Simulation summary

C14H12N2O3 (Cc) was studied in DFT-HSE06, where its theoretical E_g (direct) equals 2.69 eV and its theoretical E_g^SOC equals 2.69 eV.
Experimentally, ZnO2 (Pa-3) has a density of 5.5 g/cm³ (298 K). ZnO2 (Pa-3) was studied in DFT-HSE06, where its theoretical E_g (direct) equals 4.64 eV, its mass density equals 5.55 g/cm^3 and its signed distance to the hull of all other phases (positive above) equals 255 meV/atom.
When V2O5 (Pmmn) is measured, the smallest direct gap is 2.3 eV (powder, diffuse reflectance) and the band gap is 2.34 eV. V2O5 (P21/c) was studied in DFT-HSE06, where its theoretical E_g (direct) equals 3.61 eV and its theoretical E_g^SOC equals 3.59 eV.
TlScF4 (C2/c) was studied in DFT-HSE06, where its theoretical E_g (direct) equals 5.64 eV, its theoretical E_g^SOC equals 5.28 eV and its theoretical minimum direct band gap with spin-orbit coupling equals 5.48 eV.
Within DFT-HSE06, Cs2Ca(TeO3)2 (R-3m) is found to have a theoretical E_g (direct) of 5.06 eV, a theoretical E_g^SOC of 4.93 eV and a theoretical minimum direct band gap with spin-orbit coupling of 5.06 eV.
C14H12BrNO (P-1) was studied in DFT-HSE06, where its theoretical E_g (direct) equals 2.79 eV and its theoretical E_g^SOC equals 2.79 eV.
Within DFT-HSE06, GdS2 (P21/c) is found to have a theoretical E_g (direct) of 1.89 eV.
Within DFT-HSE06, Cu2Ge(PO4)2(OH)2·4H2O (P21/c) is found to have a theoretical E_g (direct) of 4.74 eV.
alpha-Sb2Te3 (r2SCAN+rVV10 optimized structure) was studied in QSGW with the vertex, where its theoretical E_g (direct) equals 0.48 eV.
B3P3N8 (C2) was studied in DFT-HSE06, where its theoretical E_g (direct) equals 4.79 eV, its mass density equals 3.73 g/cm^3 and its signed distance to the hull of all other phases (positive above) equals 216 meV/atom.
Na2CeInSe4 (P2/m) was studied in DFT-HSE06, where its theoretical E_g (direct) equals 1.43 eV.
DyPoBr (Pmmn) was studied in DFT-HSE06 (remark: 4f levels left out), where its theoretical E_g (direct) equals 1.68 eV, its theoretical E_g^SOC equals 1.01 eV and its theoretical minimum direct band gap with spin-orbit coupling equals 1.25 eV.
Within DFT-HSE06, CsLuP2S6 (P-1) is found to have a theoretical E_g (direct) of 3.62 eV and a theoretical E_g^SOC of 3.47 eV.
spinel MnCr2S4 (Fd-3m) was studied in r2SCAN0, where its theoretical E_g (direct) equals 3.56 eV.
Within r2SCAN+rVV10, TlHoS2 (R-3m) (remark: 4f levels left out) is found to have a theoretical E_g (direct) of 2.86 eV, a theoretical E_g^SOC of 1.54 eV and a theoretical minimum direct band gap with spin-orbit coupling of 2.77 eV.
Cs3Nd(PO4)2 (P21/m) was studied in DFT-HSE06 (remark: 4f levels left out), where its theoretical E_g (direct) equals 6.66 eV and its theoretical E_g^SOC equals 6.53 eV.